Simulation summary

compound	symmetry	system	theory	average volume per atom [A^3/atom]	expt.
Ga2 Ir1 Si2	C2/m	-	DFT-r2SCAN	15.8	-
InAl2As3	Cc	-	r2SCAN+rVV10	24.3	-
Ba1 Ir1 Zn1	P6₃/mmc	-	DFT-r2SCAN	25.0	-
Ba1 Bi1 Li1	P6₃/mmc	-	DFT (LDA)	31.1	-
Rh1 Ti1	Cmmm	-	DFT-PBEsol	14.4	Rh1 Ti1 (P4/mmm): volume = 14.95 Å³/atom (diffraction)
CaAl	Cmcm	-	DFT-PBEsol	26.1	-
Al5 Rh4 Ti1	P4/mmm	-1.5% biaxial strain in the (001) plane	DFT-PBEsol	13.5	-
CmPS3	P21/c	-	r2SCAN+rVV10	21.9	-
Co1 Ni5 O8	F4̄3m	-	CHGNet 0.3.0 (machine-learned potential)	10.2	-
Ag1 Cl5 Pu1 Tl1	C2/c	-	r2SCAN+rVV10	28.9	-
Bi1 Ge1 Mn1 O5	C2/c	-	r2SCAN+U	12.6	-
MoSi2-type Zr2Pd	I4/mmm	-	PET-OMAD-S (machine-learned potential)	19.4	volume = 19.87 Å³/atom (diffraction)